First-principles data

Compound; Space group; Case; Functional; Remark; Result; experiment
Lu3AlS6; R3; -; DFT (PBEsol); -; formation energy -1.76 eV atom⁻¹; -
tetragonal MgSnP; P4/nmm, No. 129; -; DFT (PBEsol); without LO-TO splitting; top zone-centre optical mode 353 1/cm; -
TiAgAl2; P-6m2; -; PET-OMat-S (machine-learned potential); -; "arithmetic mean of the Voigt and Reuss shear moduli 55.54 GPa; Hill-averaged Young's modulus 142.3 GPa; elastic stiffness coefficient c11 167.2 GPa; elastic stiffness coefficient c12 69.68 GPa; elastic stiffness coefficient c13 80.55 GPa; elastic stiffness coefficient c33 178.7 GPa"; -
cubic LaB6; Pm-3m, No. 221; using the SrB6 cell parameters; SevenNet-l3i5 (machine-learned potential); -; min. optical phonon freq. at Γ (imag. as negative) 104.7 1/cm; -
orthorhombic Li2Tl; Cmcm, No. 63; -; the RPA on formation and cohesion (on PBEsol's orbitals); -; "formation energy in the random phase approximation -0.24 eV atom⁻¹; RPA atomization energy per atom 1.93 eV atom⁻¹"; -
monoclinic InGaSSe; Cm, No. 8; 2D form, number of layers: 2; PET-OMAD-S+D3(BJ) (machine-learned potential); -; cleaving energy 0.47 J/m2; -
rhombohedral LaGaH6; R-3, No. 148; -; r²SCANh; -; "calculated lowest direct bandgap 3.54 eV; crystallographic density Dx 4.63 g/cm³"; -
AuCu3-type LaTl3(100) surface; -; -; r2SCAN meta-GGA; -; E_surf 0.72 J/m2; -
hexagonal NbB2; -; -; CHGNet 0.3.0 (machine-learned potential); -; volume per atom 9.4 Å³/atom; -
Si: silicon with 1 P and 2 Sb added, and 4 Si removed, in charge state +2, structure 8324c8; -; -; PBEsol; -; E − E_initial 0.00 eV; -
TiVO2; R-3m; -; r2SCAN meta-GGA; -; "maximum on-site magnetic moment 1.99 μB; magnetic polarization J 0.29 T; abs(P(EF)) 100 %"; -
rhombohedral Y2Ru2Te; R-3m, No. 166; -; r2SCAN meta-GGA; -; formation energy -0.78 eV atom⁻¹; -
cubic Cs2Mo6O19; Fm-3m, No. 225; -; r²SCAN+U; -; "crystallographic density Dx 4.11 g/cm³; formation energy with respect to competing phases 29 meV atom⁻¹"; -
monoclinic Ra3MoO6; C2/m, No. 12; -; HSE06 hybrid DFT; -; calculated band-gap energy 3.19 eV; -
Ba2SeO5; I4mm; -; HSE06 hybrid DFT; -; calculated lowest direct bandgap 3.86 eV; -
LiOH; P4/nmm; sheet, 4 layers; PBE+D3(BJ); -; cleaving energy 0.48 J/m2; -
tetragonal MgMn2Cl6; P42/mnm, No. 136; -; r²SCAN+U; -; volume per atom 22.6 Å³/atom; -
Rb2AgBiCl6; Fm-3m; -; HSE06+D3; -; "calculated lowest direct bandgap 3.87 eV; crystallographic density Dx 3.86 g/cm³; formation energy with respect to competing phases 39 meV atom⁻¹"; -
Mo2CuAl5; P-4m2; -; PBEsol, at 300 K with vibrations; -; vibrationally corrected PBEsol equilibrium volume at 300 K 14.45 Å³/atom; -
zinc-blende ZnS; F-43m; -; DFT (PBE); -; volume per atom 20.1 Å³/atom; volume 20.51 Å³/atom (diffraction)
orthorhombic AlPS; Pnma, No. 62; -; r2SCAN meta-GGA; -; "crystallographic density Dx 2.23 g/cm³; formation energy with respect to competing phases 95 meV atom⁻¹; cohesive energy Ec 4.07 eV atom⁻¹"; -
zircon-type NbBO4; -; -; DFT (PBEsol); -; PBEsol (∂P/∂T)_V at 300 K 2.53 MPa/K; -
hexagonal Be; P63/mmc, No. 194; uniaxial [0001] strain of -1.2%; DFT (PBEsol); -; mean lateral strain ε_lat 0.037 %; -
cubic CoSn; Pm-3m, No. 221; -; r2SCAN meta-GGA; -; volume per atom 15.4 Å³/atom; -